Computed values

Crystal & Space group & Case & Theory & Result & expt. \\
\hline
ScPd8Sn2 & Immm, #71 & - & r²SCAN & E_above_hull 34 meV atom⁻¹; energy of cohesion 4.55 eV atom⁻¹; D(EF) 0.33 per eV per atom; unrenormalised electronic heat capacity coefficient 8.6 mJ/(mol K²); density 10.21 g cm⁻³; formation enthalpy with spin-orbit coupling -0.603 eV atom⁻¹ & - \\
L12 Ni3Sn & Pm-3m, #221 & +1% (001) biaxial strain, out-of-plane dimension fixed & PBEsol+DMFT & Sommerfeld coefficient γ 9.388 mJ/(mol K²) & Ni3Sn (P63/mmc): Sommerfeld coefficient = 9 mJ/(mol K²) (from the heat capacity, on a polycrystal) \\
FeAlGe & P4/nmm, #129 & (0 0 1) slab, 10.9 Å slab & PBEsol+DMFT & Sommerfeld coefficient γ 5.259 mJ/(mol K²) & - \\
La3Rh7Sn2 & R-3m, #166 & - & r²SCAN & E_above_hull 85 meV atom⁻¹; energy of cohesion 5.36 eV atom⁻¹; D(EF) 0.99 per eV per atom; unrenormalised electronic heat capacity coefficient 28.0 mJ/(mol K²); density 9.81 g cm⁻³; formation enthalpy with spin-orbit coupling -0.661 eV atom⁻¹ & - \\
Mg6Rh5Sn & Immm, #71 & - & r²SCAN & E_above_hull 68 meV atom⁻¹; energy of cohesion 3.87 eV atom⁻¹; D(EF) 0.25 per eV per atom; unrenormalised electronic heat capacity coefficient 7.1 mJ/(mol K²); density 6.91 g cm⁻³; formation enthalpy with spin-orbit coupling -0.475 eV atom⁻¹ & - \\
NbPt & Pmma & - & PBEsol & lowest optical phonon frequency at Γ (imaginary shown as negative) 90.93 1/cm; αV/3 (300 K) 7.555 ppm/°C; macroscopic Grüneisen parameter at 300 K 2.274; CP(T = 300 K) 49.42 J/(mol K); S_298.15 70.14 J/(mol K) & - \\
LaRhBN & P4/nmm, #129 & - & r²SCAN & E_above_hull 0.0 meV atom⁻¹; energy of cohesion 6.34 eV atom⁻¹; D(EF) 0.20 per eV per atom; unrenormalised electronic heat capacity coefficient 1.92 mJ/(mol K²); density 7.87 g cm⁻³ & - \\
Ca4BiNTe & Cmcm & - & r2SCAN+rVV10 & S_vib(50 K) 28.7 J/(mol K); S_vib(100 K) 85.4 J/(mol K); S_vib(200 K) 175.7 J/(mol K); S_vib(298 K) 238.0 J/(mol K); S_vib(600 K) 354.9 J/(mol K); S_vib(1000 K) 443.1 J/(mol K) & - \\
TiVSb & Pmmn, #59 & - & r²SCAN & E_above_hull 20 meV atom⁻¹; energy of cohesion 4.38 eV atom⁻¹; D(EF) 0.41 per eV per atom; unrenormalised electronic heat capacity coefficient 2.91 mJ/(mol K²); density 6.82 g cm⁻³; formation enthalpy with spin-orbit coupling -0.415 eV atom⁻¹ & - \\
NaLiBaSn & F-43m, #216 & - & r²SCAN & E_above_hull 51 meV atom⁻¹; energy of cohesion 2.44 eV atom⁻¹; D(EF) 0.07 per eV per atom; unrenormalised electronic heat capacity coefficient 0.68 mJ/(mol K²); density 4.21 g cm⁻³; formation enthalpy with spin-orbit coupling -0.453 eV atom⁻¹ & - \\
Mo4Cr3WMn4Al4 & P-43m, #215 & - & PBEsol+DMFT & Sommerfeld coefficient γ 110.99 mJ/(mol K²) & - \\
zircon-type LuCrO4 & - & (1 1 0) slab, 4.9 Å slab & PBEsol+DMFT & Sommerfeld coefficient γ 40.440 mJ/(mol K²) & - \\
orthorhombic iron ditelluride (FeTe2) & - & under 3 GPa & PET-OMAD-S (machine-learned potential) & lowest optical phonon frequency at Γ (imaginary shown as negative) 105.1 1/cm; αV/3 (300 K) 8.668 ppm/°C; macroscopic Grüneisen parameter at 300 K 1.569; CP(T = 300 K) 70.68 J/(mol K); S_298.15 94.35 J/(mol K) & FeTe2 (Pnnm) at ambient pressure: heat capacity = 17.6 cal/(mol K) (298 K), standard entropy = 100.3 J/(mol K) (298 K) \\
Mo4Ag & P-1, #2 & - & PBEsol+DMFT & Sommerfeld coefficient γ 12.805 mJ/(mol K²) & - \\
FeSi-type RuGe & - & - & HSE06, harmonic, at constant volume & CV (298 K, harmonic, HSE06) 45.6 J/(mol K) & - \\
MgZrCr & P4/nmm, #129 & - & r²SCAN & E_above_hull 76 meV atom⁻¹; energy of cohesion 3.57 eV atom⁻¹; D(EF) 0.54 per eV per atom; unrenormalised electronic heat capacity coefficient 3.84 mJ/(mol K²); density 4.71 g cm⁻³ & - \\
Cs2NiICl6 & I4/mmm, #139 & - & r2SCAN+U+rVV10 & E_above_hull 131 meV atom⁻¹; D(EF) 0.09 per eV per atom; unrenormalised electronic heat capacity coefficient 2.0 mJ/(mol K²); density 3.58 g cm⁻³; formation enthalpy with spin-orbit coupling -1.256 eV atom⁻¹ & - \\
Bi2NiSbO8 & Cmmm, #65 & - & r2SCAN+U & E_above_hull 74 meV atom⁻¹; D(EF) 0.13 per eV per atom; unrenormalised electronic heat capacity coefficient 3.7 mJ/(mol K²); density 7.87 g cm⁻³; formation enthalpy with spin-orbit coupling -1.156 eV atom⁻¹ & - \\
Ta4ReWMn2 & Pmm2, #25 & - & PBEsol+DMFT & Sommerfeld coefficient γ 12.408 mJ/(mol K²) & - \\
NpPd2Si2 & I4/mmm, #139 & - & r²SCAN & E_above_hull 0.0 meV atom⁻¹; energy of cohesion 5.22 eV atom⁻¹; D(EF) 0.56 per eV per atom; unrenormalised electronic heat capacity coefficient 6.55 mJ/(mol K²); density 9.65 g cm⁻³; formation enthalpy with spin-orbit coupling -0.813 eV atom⁻¹ & - \\
InAlBSb3 & Cm & - & PBEsol & lowest optical phonon frequency at Γ (imaginary shown as negative) 40.67 1/cm; αV/3 (300 K) 4.236 ppm/°C; macroscopic Grüneisen parameter at 300 K 0.540; CP(T = 300 K) 134.46 J/(mol K); S_298.15 202.68 J/(mol K) & - \\
Cr4GaTe4Se4 & F-43m, #216 & using the Mo4GaTe4Se4 cell parameters & PBEsol+DMFT & Sommerfeld coefficient γ 108.99 mJ/(mol K²) & - \\
Zr3Ga & Pm-3m & - & r²SCAN & E_above_hull 47 meV atom⁻¹; energy of cohesion 5.33 eV atom⁻¹; D(EF) 0.64 per eV per atom; unrenormalised electronic heat capacity coefficient 6.04 mJ/(mol K²); density 6.96 g cm⁻³ & - \\
NiPdS4 & C2/c, #15 & - & r2SCAN+rVV10 & E_above_hull 138 meV atom⁻¹; energy of cohesion 3.87 eV atom⁻¹; D(EF) 0.07 per eV per atom; unrenormalised electronic heat capacity coefficient 0.96 mJ/(mol K²); density 4.44 g cm⁻³ & - \\